Calculated properties

r2SCAN predicts that SrCr2As2 [#139] has a largest atom-resolved magnetic moment of 3.13 μ_B, a μ_0M_s of 0.00 T, an abs(P(EF)) of 0.0 % and a ferromagnetic stabilization energy relative to the lowest competing magnetic order of -246.1 meV per magnetic atom. As measured, SrCr2As2 (I4/mmm) has an ordered moment of 1.9 μB (for Cr, give or take 0.1, at 12 K, by neutron diffraction, on a polycrystal).

r2SCAN predicts that HfGeTe [#129] has a vF (rms) of 7.82 10⁵ m/s and a middle plasma frequency divided by the lowest of 4.4.

HSE06 gives silver hexafluorotantalate [#148] a calculated direct gap Eg^dir of 5.57 eV.

r2SCAN predicts that Ba2CeTaO6 [#225] has a calculated direct gap Eg^dir of 0.11 eV.

r2SCAN predicts that IrAsS [#29] has a ΔEf of -0.70 eV per atom.

HSEsol predicts that Cs2Cu2SnS4 [#21] has a calculated direct gap Eg^dir of 1.94 eV, a D_calc of 4.79 g/cm³ and a signed distance to the hull of all other phases (positive above) of 28 meV per atom.

r2SCAN predicts that LiSc2Os [#225] has a net spin moment of 0.00 μB per atom.

r2SCAN predicts that BaNi2As2 [#123] has a calculated band gap Eg of 0.00 eV. When BaNi2As2 (I4/mmm) is measured, the band gap is 0 eV (metallic, no gap).

r²SCAN with spin-orbit coupling in second variation gives TaWFeB2 [#65] an orbital moment mL of the most magnetic atom calculated with r²SCAN of 0.120 μ_B.

r2SCAN predicts that strontium squarate [#119] has a net spin moment of 0.00 μB per atom.

r2SCAN predicts that (H3O)Cs2(HSO4)(SO4)·H2O [#1] has a D_calc of 2.36 g/cm³, a signed distance to the hull of all other phases (positive above) of 19 meV per atom and a cohesive energy (E_coh) of 3.95 eV per atom.

r²SCAN+U gives Na2NiTiO4 [#10] a net spin moment of 0.00 μB per atom.

PBEsol predicts that TiAl3-type InPd3 has an electronic DOS in a window of about ±0.2 eV centered on the Fermi energy of 0.419 states/eV per atom, a mean Fermi speed of 6.293 10⁵ m/s, a shear modulus (VRH average) of 52.44 GPa, a modulus of elasticity (Hill average) of 142.9 GPa, an elastic stiffness constant C11 of 226.1 GPa and an elastic stiffness constant C12 of 128.4 GPa.

AM05 gives LaAl2Ge2 [#164] (+2% uniaxial strain along [0001]) an electronic DOS in a window of about ±0.2 eV centered on the Fermi energy of 0.369 states/eV per atom, a strain energy Es of 2.430 meV per atom and a uniaxial stress (+ tensile, − compressive) of 1.590 GPa.

r²SCAN+rVV10 predicts that RbAuBr2 [#121] has a calculated band gap Eg of 2.58 eV.

r2SCAN predicts that Ra4Ba [#87] has an average volume per atom of 70.9 Å3/atom.

r2SCAN predicts that Li2NiSn2 [#141] has a D_calc of 5.73 g/cm³, a signed distance to the hull of all other phases (positive above) of -3 meV per atom, a cohesive energy (E_coh) of 3.20 eV per atom and a DOS(EF) of 0.38 per eV per atom.

r2SCAN predicts that AgNbF6 [#148] has a calculated band gap Eg of 3.01 eV.

PBE predicts that NaMn2F6 [#163] has a largest atom-resolved magnetic moment of 3.82 μ_B, a μ_0M_s of 0.92 T, an abs(P(EF)) of 100 % and a ferromagnetic stabilization energy relative to the lowest competing magnetic order of 26 meV per magnetic atom.

r²SCAN+rVV10 gives Tl3NbS4 [#217] a D_calc of 6.22 g/cm³, a signed distance to the hull of all other phases (positive above) of -38 meV per atom and a cohesive energy (E_coh) of 4.04 eV per atom.

HSE06 gives CsLaP4O12 [#4] a calculated band gap Eg of 7.18 eV.

the RPA on formation and cohesion (on PBEsol's orbitals) predicts that caesium silver bismuth chloride [#164] has a compound formation energy from RPA total energies of -1.49 eV per atom and a RPA atomization energy per atom of 2.78 eV per atom.

PBE gives CsTlF4 [P4/mmm] a D_calc of 5.00 g/cm³, a signed distance to the hull of all other phases (positive above) of 43 meV per atom and a cohesive energy (E_coh) of 3.38 eV per atom. In the lab, CsTlF4 (Pca21) shows a density of 5.86 g/cm³ (X-ray).

r2SCAN gives SrPt6P2 [#205] a net spin moment of 0.00 μB per atom.

PET-OMAD-S (machine-learned potential) predicts that ordered Sn0.25Si0.75O2 [#71] has a ΘD (elastic) of 858.0 K.

r2SCAN predicts that YPd [#221] has a rigidity modulus of 33 GPa and a Young's modulus E of 90 GPa.

r2SCAN predicts that BaThTa2O8 [#82] has a D_calc of 8.07 g/cm³, a signed distance to the hull of all other phases (positive above) of 110 meV per atom and a cohesive energy (E_coh) of 7.29 eV per atom.

r2SCAN predicts that CaRuAl2 [#63] has a ΔEf of -0.44 eV per atom.

HSE06+D3 predicts that antimony arsenide [#186] has a calculated band gap Eg of 0.59 eV. When SbAs (R3m) is measured, the band gap is 0 eV (metallic, no gap).

r²SCAN+rVV10 with independent particles and HSE06's gap, at 589 nm predicts that Tc4O11F6 [#2] has a birefringence at 589 nm (if below the direct band gap) of 0.345 and a refractive index at 589 nm (for photon energies below the direct gap) of 2.36.

PBE0 gives TiSiC2 [#160] (+2% biaxial strain in the (0001) plane) a calculated smallest valence-to-conduction band gap at the same k-point of 3.001 eV.

r2SCAN predicts that Ag6PdCl8 [Fm-3m] has a net spin moment of 0.00 μB per atom.